| compound | space group | system | functional | volume [Å³/atom] | observed |
|---|---|---|---|---|---|
| ordered GeTe$_{0.5}$S$_{0.5}$ | R3m | - | r2SCAN+rVV10 | 23.8 | - |
| C$_6$H$_{14}$Cl$_2$N$_2$O$_2$Zn | P$\bar{1}$ | at 3 GPa | r2SCAN+D3(BJ) | 8.9 | C6H14Cl2N2O2Zn (P-1) at ambient pressure: volume 11.14 Å³/atom (150 K, diffraction) |
| Cd$_2$Te$_3$Zn | P3m1 | +0.5% (0001) biaxial strain | HSE06 | 33.4 | - |
| Ag3POTe3 | Cm | - | r2SCAN | 27.2 | - |
| Cu$_2$FN | I4$_1$/amd | - | r2SCAN | 10.3 | - |
| AuBaTe$_3$Y | Cmcm | - | r2SCAN+rVV10 | 31.6 | - |
| Sc3AlCrN5 | R3m | - | r2SCAN | 10.2 | - |
| MgPtZnZr | F$\bar{4}$3m | - | r2SCAN | 17.2 | - |